DFT results

crystal	space group	observed	theory	theoretical energy band gap [eV]
La5Rh2Bi	I4/mcm, tetragonal	-	r²SCAN	0.00
orthorhombic perovskite LaScO3	-	band gap 6.0 eV (onset of optical conductivity)	HSEsol	5.85